Calculated properties

r²SCAN gives monoclinic Ba2BiCoO6 in C2/m, #12 an average volume per atom of 14.6 Å³/atom.
GGA-PBE predicts that LiRh2Ir in Imm2 has an average volume per atom of 13.7 Å³/atom.
r²SCAN predicts that triclinic KCuP2S6 in P1, #1 has an average volume per atom of 22.3 Å³/atom.
r²SCAN predicts that orthorhombic GdNi4Si in Cmmm, #65 has an average volume per atom of 13.4 Å³/atom.
Experiment gives LiCoF4 (P21/c) a volume of 10.61 Å³/atom (diffraction). r²SCAN+U predicts that tetragonal LiCoF4 in I41md, #109 has an average volume per atom of 10.5 Å³/atom.
r²SCAN gives tetragonal Ni4BeH3 in I4mm, #107 an average volume per atom of 6.9 Å³/atom.
r²SCAN+U predicts that monoclinic Rb2CrO3 in C2/m, #12 has an average volume per atom of 19.3 Å³/atom.
GGA-PBEsol predicts that tetragonal GaInAlN3 in P4mm, #99 has an average volume per atom of 10.9 Å³/atom.